Computed values

ZnCa₂SrO₄ (Cmcm); DFT-r2SCAN; hydrostatic pressure coefficient of the energy gap: 46.3 meV/GPa; calculated hydrostatic deformation potential of the gap (dE_g/dlnV): -4.93 eV; calculated logarithmic volume derivative of the minimum direct bandgap: -4.93 eV; bulk modulus: 107 GPa
Y₃GeN₂ (P6₃/mmc); DFT-r2SCAN; ρ × λ (worst axis): 158 ×10⁻¹⁶ Ω m²
rhombohedral MoS₂, sulfur self-interstitial, at the defect's most favorable μ limit; r2SCAN+rVV10 with HSE06 band edges; formation energy at the VBM for charge state +2: 3.93 eV; formation energy at the VBM for charge state +1: 3.18 eV; formation energy at the VBM for charge state 0: 3.07 eV; formation energy at the VBM for charge state -2: 6.80 eV
Ca2MgN6C6O6 (R-3); DFT-PBEsol; average high-frequency dielectric constant: 3.550; static refractive index n(0) averaged over directions: 1.884; ne − no: -0.337
Pb₂₆Hg (111) (Fm3̄m); DFT-r2SCAN (remark: on the Pb side of (111), next to Pb); DFT-r2SCAN reaction barrier for NH₃ dissociation from the adsorbed molecular precursor: 2.00 eV; kinetic barrier to dissociative adsorption of NH₃ gas with the r2SCAN meta-GGA: 1.76 eV; dissociative chemisorption energy of NH₃ with fragments on neighbouring sites at the r²SCAN level: 0.99 eV; r²SCAN transition state energy for dissociative chemisorption of NH₃: 1.758 eV
Ba16Sn7GeS32 (P1); DFT-r2SCAN; high-frequency dielectric constant ε∞ (r2SCAN): 4.95
RuNiSbO₆ (P3̄1c), temp. 300 K; r2SCAN+U; heat-carrier mean free path (median): 57 nm; median group velocity of heat-carrying phonons: 3.3 km s⁻¹; thermal-conductivity-weighted median phonon lifetime: 14 ps
InSb, uniaxially strained by -1.2% along [001]; DFT-r2SCAN; density: 5.593 g/cm3; average nearest-neighbor distance: 2.836 Å; minimum first-shell distance around In: 2.836 Å; maximum first-shell bond length around indium: 2.836 Å; avg. transverse strain εT: 0.460 % [experiment: unstrained InSb (F-43m): density = 5.775 g/cm³ (298 K)]
Bi13O20 (I23); DFT-r2SCAN (remark: without LO-TO splitting); top zone-centre optical mode: 623 1/cm
CuAu-I ordered In₀.₅Ga₀.₅As; DFT-HSE06; calculated Eg^dir: 0.62 eV; calculated band gap including spin-orbit coupling: 0.49 eV; density: 5.42 g/cm3; E_hull (compound itself excluded from the hull): 22 meV atom⁻¹ [experiment: In0.5Ga0.5As (alloy): band gap = 0.8 eV (polycrystal, 100 K, direct, n = 5e16 to 2.5e18 cm-3, photoconductivity); In0.5Ga0.5As (alloy, F-43m): band gap = 0.81 eV]
Al₂ZnSe₄ (I4̄2m); DFT-r2SCAN; energy above the hull (EAH): 9 meV atom⁻¹; atomisation energy per atom: 3.66 eV atom⁻¹; density: 4.30 g/cm3 [experiment: Al2ZnSe4 (I-4): density = 4.37 g/cm³ (direct experimental density, not x-ray)]
GaNi₂Co₂ (R3̄m); DFT-r2SCAN; ρ × λ (worst axis): 16.6 ×10⁻¹⁶ Ω m²
C₂₄H₃₈N₄NiO₄P₂S₄ (P1̄); r2SCAN+rVV10; volume per atom: 10.4 Å^3/atom
FeFrBr₄ (P2₁/c); r2SCAN+U+rVV10; calculated energy gap: 2.25 eV
In2SnO5 (Cmcm), Zr on In's site; DFT-HSE06; (+/0) CTL above the VBM: 2.89 eV; donor ionization energy (+/0): 0.03 eV
GaN/a-Si₀.₉Ta₀.₁O₁.₄₉N₀.₃₇ interface; DFT-r2SCAN (remark: a learned potential made the glass); density of the insulating layer: 2.939 g/cm3; insulator's high-frequency relative permittivity ε∞: 2.572
Rh₄Ni₃Cr₂ (C2/m); DFT-r2SCAN; bulk modulus B0: 199 GPa
ZnGa₂GeO₆ (R3); DFT-r2SCAN; calculated energy gap: 3.10 eV
V₄Zn₄Cs₂O₁₅ (C2/c); DFT-r2SCAN; electron effective mass along b: 7.7 m₀
SnAu₃La₄ (Pmm2); DFT-r2SCAN; net μ_spin (SOC): 0.15 μB per formula unit
Zn₇PdBa₂ (P4̄m2); DFT-r2SCAN; DOS at EF: 0.59 per eV per atom
C₁₂H₈MnN₁₀ (P1̄); r2SCAN+rVV10; C11: 23.9 GPa; C12: 11.1 GPa; C13: 10.6 GPa; C22: 31.0 GPa; C23: 9.9 GPa; C33: 20.1 GPa
AuAgPd (I4mm); DFT-r2SCAN; unscreened plasma energy of the conduction electrons: 7.03 eV; lowest principal unscreened plasma frequency: 6.64 eV; localised surface plasmon Q factor (−ε1/ε2) for 633 nm light: 0.50; solar absorptance of an opaque sample: 33 %; visible light transmittance of a 10 nm film: 30 %; hyperbolic spectral bandwidth Δ(ħω): 0.00 eV
HfS (I41md); DFT-r2SCAN; energy above the hull (EAH): 26 meV atom⁻¹; atomisation energy per atom: 6.32 eV atom⁻¹; density: 10.22 g/cm3; SOC-corrected formation energy: -1.660 eV atom⁻¹
PtPu (Cmcm); DFT-r2SCAN; number of electrons in occupied 6d states per Pu atom: 2.2; occupied Pu 6d band center relative to the Fermi level: -3.01 eV; number of electrons in occupied 5f states per Pu atom: 5.3; occupied Pu 5f band center relative to the Fermi level: -0.95 eV; number of electrons in occupied 5d states per Pt atom: 8.9; occupied Pt 5d band center relative to the Fermi level: -3.57 eV
PdSO₄ (C2/c), temp. 300 K; DFT-r2SCAN; phononic part of the thermal conductivity for heat flow along the crystallographic a axis: 9.2 W/mK; lattice thermal conductivity along the b axis: 4.0 W/mK; κL along c: 8.2 W/mK
TlGeF₂Br (P2₁/m); DFT-HSE06; calculated energy gap: 3.55 eV
Ra2NpO2(PO4)2 (C2/m); DFT-HSE06; largest magnitude of the magnetisation integrated over one Np-centred atomic sphere: 0.80 Bohr magnetons
PtSr₄O₆ (R3̄c), temp. 300 K; DFT-r2SCAN; lattice thermal conductivity κL: 3.7 W/mK; lattice contribution to thermal conductivity in the isotopically pure limit: 3.7 W/mK; lattice thermal conductivity κL for 100 nm grains: 2.8 W/mK; lattice thermal diffusivity αL: 1.6 mm²/s; isochoric heat capacity Cv: 2.35 MJ/(m³ K); heat-capacity-weighted anharmonic phonon linewidth as a percentage of frequency: 1.9
PtEuGe₃ (I4mm); DFT-r2SCAN; number of electrons in occupied 4s states per Ge atom: 1.4; occupied Ge 4s band center relative to the Fermi level: -8.71 eV; number of electrons in occupied 4p states per Ge atom: 2.6; occupied Ge 4p band center relative to the Fermi level: -3.78 eV
BiTeBr (P6₃mc); r2SCAN+D3(BJ) (remark: doubtful: two programs disagree under rev-vdW-DF2); κph ∥ c at room temperature: 0.651 W/mK [experiment: BiTeBr (P3m1): thermal conductivity = 1.3 W/(m K) (295 K, less the electrons' part, experimental lattice part)]
InPdDy (P6̄2m); DFT-r2SCAN; nearest-neighbour Pd–In distance: 2.75 Å; nearest-neighbour Dy–Pd distance: 3.00 Å